* monoclinic CsCrCl3 (C2/m): LDA+U (remark: not the ground state) highest spin moment of any atom 3.781 μ_B [experimental value: CsCrCl3 (phase not stated): ordered moment 3.2 μB (for Cr, neutron diffraction)]
* BaTcCoAs2 (I-4m2): DFT-PBEsol mass density 7.35 g/cm³, electronic DOS g(EF) 0.49 per eV per atom
* KSbS2 (R-3m): r2SCAN+rVV10 mass density 3.64 g/cm³, E_compound − E_competing phases 64 meV per atom, cohesive energy (E_coh) 3.27 eV atom⁻¹ [experimental value: KSbS2 (monoclinic, C2/c): density 3.26 g/cm³ (X-ray density)]
* Pb3I4Br2 (R-3m): rev-vdW-DF2, at 0 K, by one route spontaneous polarization 0.0 μC/cm2
* Mg2InO2(BO3) (Pbam): DFT-r2SCAN computed direct band gap 4.14 eV
* LiBiSe2 (R-3m): DFT-PBEsol C13 24.80 GPa, C33 60.75 GPa, C44 23.54 GPa, Poisson's ratio νH in the Hill approximation 0.252, speed of sound (longitudinal, polycrystalline) 3.365 km/s, transverse elastic wave velocity in the polycrystal 1.938 km/s
* MoGeC2 (R3m): DFT-PBEsol ΔEf 0.60 eV atom⁻¹
* Zn4B6O13 (I-43m): DFT-r2SCAN ΔEf -2.29 eV atom⁻¹
* white tin (Sn), at 3 GPa: DFT-PBEsol mean atomic volume 25.6 A^3/atom [experimental value: Sn (I41/amd) at ambient pressure: volume 27.05 Å³/atom (diffraction)]
* AlBN2 (R3m), +1% uniaxial strain along [0001]: DFT (LDA) computed bandgap energy 2.97 eV
* orthorhombic Sr4NiAu (Pmc21): DFT-r2SCAN energy width ΔE of the transparent range above the lowest plasmon resonance 0.00 eV, spectral bandwidth of optical hyperbolicity 0.00 eV, C* 5, L* 79, color coordinate a* 5, CIE 1976 colour parameter b* 1
* tetragonal CaIn2Te (P4/mmm): r2SCAN+rVV10 mass density 5.54 g/cm³, E_compound − E_competing phases 92 meV per atom, cohesive energy (E_coh) 3.37 eV atom⁻¹, electronic DOS g(EF) 0.20 per eV per atom
* trigonal Bi2Cd2Zr3S11 (P-3m1): r2SCAN+rVV10 net spin moment 0.00 μB/atom
* CoCrO4 (Cmcm): r2SCAN+U site magnetic moment (max.) 2.58 μ_B, magnetisation μ0M 0.00 T, E(lowest non-FM order) − E(FM) -5 meV per magnetic atom
* scheelite-type NaO4I: DFT-PBEsol (remark: without LO-TO splitting) highest Γ-point phonon frequency 812 1/cm [experimental value: highest zone-centre phonon 847.3 cm⁻¹ (powder, 293 K, Raman)]
* Fe2CoAs (P4/mmm): DFT-r2SCAN ΔEf -0.01 eV atom⁻¹